Calculated properties

According to r²SCAN, trigonal Cr₂MgBaO₈ (P3̄m1, No. 164) has a vibrational frequency with the highest IR intensity of 939 cm^-1, an IR intensity of the most intense mode of 4035 km/mol, a total IR intensity of 7186 km/mol and a highest polar LO phonon frequency of 1030 cm^-1. According to r²SCAN+U shifted to the HSE06 gap, trigonal PdFeKF₆ (P312, No. 149) has a lowest photon energy with direct absorption coefficient α_dir ≥ 1 μm⁻¹ of 4.15 eV, a computed absorption threshold measured from the band-gap energy of 0.01 eV, a lowest photon energy with direct absorption coefficient α_dir ≥ 10 μm⁻¹ of 4.23 eV, an α at 589 nm (direct transitions only) of 0.00 per μm and an ideal solar cell efficiency for a 0.5 μm thick absorber with direct absorption only of 0.0 %. According to r²SCAN with HSE06 band edges, an Al-on-Mg substitution in orthorhombic InMg₂SbN₄ (Pmn2₁, No. 31) has an E(+/0) - E_VBM of 2.21 eV and an E_CBM - E(+/0) of 0.03 eV. According to PBEsol, cubic LuAgRb₂F₆ (Fm3̄m, No. 225) has a formation energy from the elements of -2.87 eV per atom. At the r²SCAN level, trigonal PbLaSbO₆ (P312, No. 149) (remark: without LO-TO splitting) shows a highest optical phonon frequency at Γ of 658 cm^-1. According to AM05, tetragonal Ga₃PdPt₄Sr₂ (P4̄m2, No. 115) has an electronic density of states near the Fermi level (within about 0.4 eV) of 0.445 states/eV per atom. According to r²SCAN+U, Ni2CoV3(PO4)6 (P1) has a nickel 3d occupation number per atom of 8.2, a nickel 3d band centre (filled states only, valence band top at zero) of -4.23 eV, a cobalt 3d occupation number per atom of 7.1, a cobalt 3d band centre (filled states only, valence band top at zero) of -2.22 eV, a vanadium 3d occupation number per atom of 2.9 and a vanadium 3d band centre (filled states only, valence band top at zero) of -4.28 eV. According to r²SCAN, tetragonal AlPt₆Mo (P4/mmm, No. 123) has a DOS at EF of 0.52 per eV per atom. At the r²SCAN level, a random alloy of Cu2Cd0.75Mn0.25GeS4 (Pmn21) shows a site-averaged size of the atomic-sphere spin moment on manganese of 4.18 μB. At the GFN1-xTB (tight binding) level, orthorhombic SiC (Imm2, No. 44) (16 GPa) shows a minimum optical phonon frequency ω_min at the Γ point (imaginary modes negative) of 284.8 cm^-1. According to r²SCAN, Ca3VN3 (Cmcm) has a G of 55 GPa and a Young's modulus of 138 GPa. According to r²SCAN+rVV10, C6H7ClN2O3 (P21/c) has an effective mass of electrons of 13.00 m_0. According to r²SCAN+rVV10, monoclinic ZrCoRbSe₃ (P2₁/m, No. 11) has an energy offset ΔE to the next same-spin valence band of 0.23 eV. At the Boltzmann equation in r²SCAN+U level, monoclinic V₂RhCaBa₂F₁₄ (C2/c, No. 15) shows a relative contribution of phonon coherences to the lattice thermal conductivity at room temperature (BTE, r2SCAN+U) of 35.99 % and a mean relative phonon linewidth at room temperature (r2SCAN+U) of 4.4 %. At the r²SCAN+rVV10 level, orthorhombic ZrSrSe₃ (Pnma, No. 62) shows a phonon cut-off frequency ν_max of 276 cm^-1, an ωLO,max at Γ of 276 cm^-1, a centroid of the phonon DOS of 133 cm^-1, a Debye temperature θD from the average phonon frequency of 255 K, a widest phononic band gap of 0 cm^-1 and a ZPVE of 24.8 meV/atom. According to r²SCAN+rVV10, orthorhombic BiAu₂K₄As (Amm2, No. 38) has a volume per atom of 31.6 Å^3/atom. At the r²SCAN level, a Zn-on-Pt substitution (site 3 of 4) in tetragonal Sn₂AlPt₉ (P4/mmm, No. 123) (substitution level 1/36) shows an electronic density of states near the Fermi level (within about 0.4 eV) of 0.340 states/eV per atom. At the r²SCAN+rVV10 level, triclinic C₈H₁₀Cl₃PTi (P1̄, No. 2) shows a ΔE_hull of 96 meV/atom, a cohesive energy Ec of 4.63 eV per atom and a density ρ of 1.80 g/cm^3. At the r²SCAN+rVV10 level, La3Pt3Bi4 (I-43d) shows a formation energy from the elements of -1.03 eV per atom. According to HSE06, monoclinic C₁₇H₁₈O₅ (C2, No. 5) has a computed band gap of 3.69 eV. According to CHGNet 0.3.0 (machine-learned potential), Ruddlesden–Popper Sr3V2O7 (I4/mmm) (+3.6% uniaxial strain along [100]) has a volume per atom of 13.2 Å^3/atom. At the r²SCAN level, orthorhombic KSr₄B₃O₉ (Ama2, No. 40) shows a volume per atom of 13.4 Å^3/atom. When KSr4B3O9 (Ama2) is measured, the volume is 13.40 Å³/atom (295 K, diffraction). According to r²SCAN, tetragonal Au₁₂MoCr₂ (I4/m, No. 87) (remark: doubtful) has a volume per atom of 17.2 Å^3/atom. At the r²SCAN+rVV10+SOC level, BaAl2Ga2O7 (P63/m) (at 4.5 GPa) shows an effective mass of electrons of 0.40 m_0. At the r²SCAN+rVV10 with HSE06 band edges level, H at an interstitial site in tetragonal K₂SeBr₆ (P4/mnc, No. 128) shows an E(+/0) - E_VBM of 1.35 eV and an E_CBM - E(+/0) of 1.12 eV. According to PBEsol with the coupling to phonons, LiPdH2 (I41/amd) has a linear specific heat coefficient of 1.06 mJ/(mol K²). At the r²SCAN level, a random alloy of LaCuPdSi2 (I4/mmm) shows an avg. NN spacing (Cu–Si) of 2.45 Å and an avg. NN spacing (Pd–Si) of 2.48 Å. At the r²SCAN level, Mg4CuAu5 (P4/mmm) shows a bulk modulus of 101 GPa. According to SevenNet-l3i5 (machine-learned potential), cubic AuCaBaP (F4̄3m, No. 216) has a C11 of 69.08 GPa, a C12 of 31.03 GPa and a C44 of -4.11 GPa. At the PBEsol level, the (110) facet of C11b CuZr₂ (9.0 Å thin film) shows a surface energy σ of 1.93 J/m2. At the r²SCAN+rVV10 level, triclinic C₁₄H₂₈CdN₂O₁₂S₂ (P1̄, No. 2) shows an EFG Vzz (S) of 1.51 ×10²¹ V/m², a S-site field-gradient asymmetry parameter of 0.94, an absolute value of eQV_zz/h at the sulfur nucleus of 2.54 MHz and a highest pure quadrupole resonance frequency of sulfur of 1.44 MHz. At the r²SCAN level, monoclinic Fe₃Sr₈N₈ (C2/m, No. 12) shows a plasma frequency of 0.61 eV, an rms electron group velocity at EF of 1.19 ×10⁵ m/s, an electrical resistivity times electron MFP of 181 ×10⁻¹⁶ Ω m², a lowest plasma frequency ωp of 0.53 eV, a maximum plasma energy ħω_p of 0.69 eV and a figure of merit ρλ along the optimal transport axis of 152 ×10⁻¹⁶ Ω m².